Simulation summary

According to r2SCAN meta-GGA, Li₆CuB₄O₁₀ (P1̄, #2) (300 K) has a median group speed of heat-carrying modes in the direction of best heat conduction of 2.8 km s⁻¹ and a median phonon lifetime (heat-carrying modes, κ_max direction) of 5.7 ps.
At the r2SCAN meta-GGA level, YNi₂Ge (Pnma, #62) shows an yttrium electric field gradient (V_zz) of 5.52 ×10²¹ V/m², an electric field gradient asymmetry η at the yttrium nucleus of 0.56, a nickel electric field gradient (V_zz) of -1.94 ×10²¹ V/m², an electric field gradient asymmetry η at the nickel nucleus of 0.32, a magnitude of the Ni quadrupole coupling constant of 7.59 MHz and a highest Ni NQR frequency of 3.86 MHz.
According to r2SCAN meta-GGA, Li₄NCl (R3̄m, #166) has a static dielectric constant κ of 9.
At the rev-vdW-DF2 level, ZnAs₂F₁₂ (P1̄, #2) shows a ΔH_f of -2.1 eV/atom.
According to r2SCAN meta-GGA, SrSn₂S₃ (P3̄m1, #164) has a V/N of 26 Å^3/atom.
According to r²SCAN+rVV10, BaSr₂BiN (P4/mmm, #123) has a density of states at the Fermi level of 0.016 per eV per atom.
According to r²SCAN+U shifted to the HSE06 gap, Li3Ti3VO8 (C2/m) has an optical absorption edge at 10 μm⁻¹ (direct transitions only) of 1.61 eV, a direct-transition absorption coefficient α(589 nm) of 29 per μm and a maximum theoretical PV efficiency for a 0.5-micrometer-thick absorber (direct absorption only) of 29.8 %.
At the r²SCAN+rVV10 level, BaCdBi₂ (I4/mmm, #139) shows an absorptive part of the interband relative permittivity at 3 eV of 15 and an absorptive part of the interband relative permittivity at 5 eV of 6.6.
At the GAM level, BaO₂ (barium dioxide) (Cmcm, #63) (-3.6% axial strain in the [010] direction) shows a lowest ω_opt(Γ) (< 0 if imaginary) of 91.06 cm^-1, an average high-frequency dielectric constant of 3.038 and a n_∞ (orientational average) of 1.743. In the lab, unstrained BaO2 (I4/mmm) shows a refractive index of 1.775 (at 589 nm, middle principal value).
At the DFT (PBEsol) level, VMnFeMg (P4₂/mmc, #131) (remark: doubtful) shows a computed E_g of 0.0 eV.
At the r2SCAN meta-GGA level, PbHfO₃ (lead hafnium oxide) (Amm2, #38) shows a V/N of 14 Å^3/atom. Experiment gives PbHfO3 (Pbam) a volume of 14.12 Å³/atom (diffraction).
At the r²SCAN+U level, GdV(PO₄)₂ (C2, #5) (600 K) shows a Λ_median of heat-carrying phonons of 6.8 nm, a median velocity of the phonons responsible for heat conduction of 2.9 km s⁻¹ and a median heat-carrier lifetime of 2.1 ps.